Calculated properties

r2SCAN gives wolframite-type ScNbO$_4$ a volumetric mass density of 4.80 g/cc, an E$_{compound}$ − E$_{competing}$ phases of -54 meV per atom and a cohesive energy E$_c$ of 7.00 eV atom⁻¹.
r2SCAN predicts that Ca$_2$PdGe in Cmcm has a volumetric mass density of 4.76 g/cc, a cohesive energy E$_c$ of 3.79 eV atom⁻¹ and a DOS(E$_F$) of 0.192 per eV per atom.
r2SCAN gives Fe$_7$Pd in Im$\bar{3}$m a magnetic moment of 2.48 μ_B/atom.
r2SCAN predicts that Rb$_3$Ac$_2$Ta$_3$O$_{12}$ in R3m has a formation energy of -3.04 eV atom⁻¹.
RPBE predicts that rhombohedral GeTe (+1% biaxial strain in the (11-20) plane) has a mean atomic volume of 29.8 A^3/atom. As measured, unstrained GeTe (Fm-3m) has a volume of 27.27 Å³/atom (diffraction).
PBEsol predicts that TaHfWC3 in I4mm (on the lattice of TaNbWC3) has a DOS within ~0.2 eV of E$_F$ of 0.311 states/eV per atom.
r²SCAN+rVV10 predicts that KSrNi$_2$N$_2$ in Pmmm has a volumetric mass density of 4.20 g/cc and a cohesive energy E$_c$ of 4.09 eV atom⁻¹.
PBEsol gives wurtzite ZnS in P6$_3$mc a modulus of rigidity (Hill average) of 33.88 GPa, an isotropic Young's modulus in the Voigt–Reuss–Hill (VRH) scheme of 88.96 GPa, a second-order elastic constant C$_{11}$ of 127.0 GPa, a second-order elastic constant C$_{12}$ of 60.75 GPa and a second-order elastic constant C$_{13}$ of 46.94 GPa. Experiment gives it a shear modulus of 33.3 GPa (single crystal), a Young's modulus of 87.3 GPa (single crystal), a C11 of 124 GPa (single crystal, ultrasonic), a C12 of 60 GPa (wurtzite (2H), single crystal, 298 K) and a C13 of 50.9 GPa.
r²SCAN+U gives Rb$_2$Sr$_2$Co$_2$O$_7$ in P$\bar{3}$1m a calculated energy band gap of 1.97 eV.
at 1550 nm, r²SCAN carried to HSE06's gap by Miller's rule gives SrICl$_3$ in R3m (wavelength: 1550) a largest effective NLO coefficient among phase-matching directions at 1550 nm of 0.46 pm/V, a phase-matched figure of merit d_eff²/n³ at 1550 nm of 0.06 pm²/V², a powder d$_{eff}$ (λ = 1550 nm) of 3.51 pm/V and a maximum SHG coefficient d for all-parallel polarizations at 1550 nm of 8.58 pm/V.
r²SCAN+rVV10 gives Cs$_3$Ge$_3$BrCl$_8$ in Cm a volumetric mass density of 3.47 g/cc and a cohesive energy E$_c$ of 3.32 eV atom⁻¹.
r2SCAN predicts that MgO in Fm$\bar{3}$m has a mean atomic volume of 9.3 A^3/atom. In experiments on MgO (Fm-3m), the volume is 9.34 Å³/atom (diffraction).